Calculated properties

ErRhGe (Pnma) by DFT (r2SCAN) → elastic constant (C44) 77.5 GPa, elastic constant (C55) 60.7 GPa, elastic constant (C66) 69.8 GPa
TiMnIrGe (F-43m) by DFT (r2SCAN) → elastic constant (C11) 396 GPa, elastic constant (C12) 162 GPa, elastic constant (C44) 119 GPa
Ti4Nb4Mo (I4/mmm) by DFT (r2SCAN) (remark: elastically unstable) → elastic constant (C11) 213 GPa, elastic constant (C12) 107 GPa, elastic constant (C13) 102 GPa, elastic constant (C33) 236 GPa, elastic constant (C44) 23.6 GPa, elastic constant (C66) -5.6 GPa
La4In3Sn (Pmm2) by DFT (r2SCAN) → elastic constant (C11) 88.7 GPa, elastic constant (C12) 39.5 GPa, elastic constant (C13) 26.8 GPa, elastic constant (C22) 74.8 GPa, elastic constant (C23) 34.7 GPa, elastic constant (C33) 94.9 GPa
Pt3AlSi5 (C2/c) by DFT (r2SCAN) → elastic constant (C11) 229 GPa, elastic constant (C12) 152 GPa, elastic constant (C13) 128 GPa, elastic constant (C22) 200 GPa, elastic constant (C23) 152 GPa, elastic constant (C33) 226 GPa
BiIrO4 (C2/c) by DFT (r2SCAN) → elastic constant (C46) -17.6 GPa
PtGeSi (P21/c) by DFT (r2SCAN) → elastic constant (C44) 28.9 GPa, elastic constant (C55) 41.5 GPa, elastic constant (C66) 52.3 GPa, elastic constant (C15) 17.9 GPa, elastic constant (C25) -28.6 GPa, elastic constant (C35) -13.4 GPa
Y3Si2 (P4/mbm) by DFT (r2SCAN) → elastic constant (C11) 163 GPa, elastic constant (C12) 44.0 GPa, elastic constant (C13) 42.2 GPa, elastic constant (C33) 134 GPa, elastic constant (C44) 66.0 GPa, elastic constant (C66) 45.6 GPa
Sc3Mg2Ru (P4/mmm) by DFT (r2SCAN) → elastic constant (C11) 156 GPa, elastic constant (C12) 24.8 GPa, elastic constant (C13) 48.3 GPa, elastic constant (C33) 67.9 GPa, elastic constant (C44) 55.9 GPa, elastic constant (C66) 26.6 GPa
Hf4NiRh (I422) by DFT (r2SCAN) → elastic constant (C11) 182 GPa, elastic constant (C12) 178 GPa, elastic constant (C13) 94.7 GPa, elastic constant (C33) 168 GPa, elastic constant (C44) 0.6 GPa, elastic constant (C66) 2.6 GPa
Ag2Ni2TeO6 (C2/m) by r2SCAN+U (remark: elastically unstable) → elastic constant (C44) -6.6 GPa, elastic constant (C55) 3.4 GPa, elastic constant (C66) 70.9 GPa, elastic constant (C15) -4.1 GPa, elastic constant (C25) -2.4 GPa, elastic constant (C35) -5.1 GPa
LuBiO4 (C2/c) by DFT (r2SCAN) → elastic constant (C46) 1.4 GPa
Zr5S2 (C2/c) by DFT (r2SCAN) → elastic constant (C11) 198 GPa, elastic constant (C12) 76.3 GPa, elastic constant (C13) 96.1 GPa, elastic constant (C22) 188 GPa, elastic constant (C23) 96.7 GPa, elastic constant (C33) 210 GPa
KCdB3O6 (C2/c) by DFT (r2SCAN) → elastic constant (C46) 6.4 GPa
Pd4Pt4Bi (I4/mmm) by DFT (r2SCAN) → elastic constant (C11) 255 GPa, elastic constant (C12) 146 GPa, elastic constant (C13) 180 GPa, elastic constant (C33) 240 GPa, elastic constant (C44) 69.5 GPa, elastic constant (C66) 28.2 GPa
Er3Cu4Si4 (Immm) by DFT (r2SCAN) → elastic constant (C11) 233 GPa, elastic constant (C12) 76.4 GPa, elastic constant (C13) 57.8 GPa, elastic constant (C22) 216 GPa, elastic constant (C23) 56.9 GPa, elastic constant (C33) 243 GPa
MgIrSn2 (Cmcm) by DFT (r2SCAN) → elastic constant (C11) 151 GPa, elastic constant (C12) 76.1 GPa, elastic constant (C13) 83.5 GPa, elastic constant (C22) 182 GPa, elastic constant (C23) 67.8 GPa, elastic constant (C33) 181 GPa
epsilon-gallium selenide by r2SCAN+rVV10 → elastic constant (C11) 104 GPa, elastic constant (C12) 28.0 GPa, elastic constant (C13) 10.3 GPa, elastic constant (C33) 32.3 GPa, elastic constant (C44) 9.1 GPa [experiment: C11 = 105 GPa (Brillouin scattering by Chiang et al.), C12 = 29 GPa (295 K, ultrasound), C13 = 12.2 GPa (ε, single crystal, Brillouin scattering), C33 = 34 GPa (295 K, ultrasound), C44 = 12.5 GPa (ε, neutron scattering)]
Ca2Co5B4 (Fmmm) by DFT (r2SCAN) → elastic constant (C44) 106 GPa, elastic constant (C55) 117 GPa, elastic constant (C66) 90.6 GPa
Sr2EuMoO6 (P21/c) by DFT (r2SCAN) → elastic constant (C11) 197 GPa, elastic constant (C12) 108 GPa, elastic constant (C13) 85.7 GPa, elastic constant (C22) 194 GPa, elastic constant (C23) 78.7 GPa, elastic constant (C33) 218 GPa
Lu2CuB4O10 (P21/c) by DFT (r2SCAN) → elastic constant (C11) 358 GPa, elastic constant (C12) 117 GPa, elastic constant (C13) 118 GPa, elastic constant (C22) 349 GPa, elastic constant (C23) 132 GPa, elastic constant (C33) 445 GPa
Y5Ga2 (C2/c) by DFT (r2SCAN) → elastic constant (C11) 90.7 GPa, elastic constant (C12) 27.2 GPa, elastic constant (C13) 37.3 GPa, elastic constant (C22) 79.5 GPa, elastic constant (C23) 43.9 GPa, elastic constant (C33) 101 GPa
NiSc6Se5 (C2/m) by DFT (r2SCAN) → elastic constant (C46) 6.5 GPa
Ag2CdGeTe4 (I-4) by r2SCAN+rVV10 → elastic constant (C11) 57.9 GPa, elastic constant (C12) 39.5 GPa, elastic constant (C13) 41.0 GPa, elastic constant (C33) 55.5 GPa, elastic constant (C44) 19.0 GPa, elastic constant (C66) 19.2 GPa
MgAu2F12 (C2/c) by DFT (r2SCAN) → elastic constant (C11) 65.2 GPa, elastic constant (C12) 25.4 GPa, elastic constant (C13) 18.4 GPa, elastic constant (C22) 46.9 GPa, elastic constant (C23) 12.6 GPa, elastic constant (C33) 43.6 GPa
Ti6V2Mo (P-1) by DFT (r2SCAN) → elastic constant (C45) -1.1 GPa, elastic constant (C46) 5.1 GPa, elastic constant (C56) -3.4 GPa
Nb2RhGa3 (P63/mmc) by DFT (r2SCAN) → elastic constant (C11) 284 GPa, elastic constant (C12) 118 GPa, elastic constant (C13) 133 GPa, elastic constant (C33) 324 GPa, elastic constant (C44) 100 GPa
BaAgIn (C2/m) by DFT (r2SCAN) → elastic constant (C11) 43.3 GPa, elastic constant (C12) 12.7 GPa, elastic constant (C13) 17.2 GPa, elastic constant (C22) 70.0 GPa, elastic constant (C23) 23.1 GPa, elastic constant (C33) 48.4 GPa
C5H13Cl3N2Zn (P21) by r2SCAN+rVV10 → elastic constant (C46) 0.5 GPa
CoFeCrO4 (Imma) by r2SCAN+U → elastic constant (C44) 85.1 GPa, elastic constant (C55) 82.8 GPa, elastic constant (C66) 57.1 GPa
Ni2FeGeO6 (P1) by r2SCAN+U → elastic constant (C44) 91.0 GPa, elastic constant (C55) 82.9 GPa, elastic constant (C66) 107 GPa, elastic constant (C14) -2.2 GPa, elastic constant (C15) 6.7 GPa, elastic constant (C16) 8.1 GPa
α-yttrium disilicate by DFT (r2SCAN) → elastic constant (C11) 245 GPa, elastic constant (C12) 83.7 GPa, elastic constant (C13) 111 GPa, elastic constant (C22) 270 GPa, elastic constant (C23) 67.7 GPa, elastic constant (C33) 217 GPa